Calculated properties

[GGA-PBEsol] hexagonal close-packed Li, +3% uniaxial strain along [0001]: room-temperature resistivity = 9.6 uOhm cm [experiment: unstrained Li (bcc, Im-3m): resistivity 8.55 μΩ cm (273 K)]
[GGA-PBEsol] HAlO2 in Pmn21: computed band gap Eg = 5.97 eV
[rev-vdW-DF2] CrSbS3 in P3m1, nanosheet, 2 layers: cleavage energy = 0.33 J/m²
[GW (G0W0 from PBEsol)] wurtzite BN, +1.6% biaxial strain in the (11-20) plane: computed Eg^dir = 10.04 eV [experiment: BN (hexagonal (h-BN), P63/mmc): smallest direct gap 6.4 eV (film, 300 K, photocurrent spectroscopy)]
[HSE06 hybrid DFT] zinc manganese sulfide ZnMnS2 in P3m1: computed direct gap Eg^dir = 3.36 eV
[PET-MAD-S 1.6+D3(BJ) (machine-learned potential)] AlBNP in P3m1, -1.5% uniaxial strain along [1-100], other dimensions held: strain energy per atom = 3.008 meV atom⁻¹, uniaxial tensile stress (negative in compression) = -5.686 GPa
[r2SCAN meta-GGA] Ru-Cu compound RuCu in P-6m2 (remark: doubtful): ρph(300 K) in the ab plane = 15.11 uOhm cm, mean free path le of conduction electrons at 300 K = 3.435 nm
[r2SCAN meta-GGA] Cu2HgS2 in P21/c, no spin: formation enthalpy = -0.21 eV atom⁻¹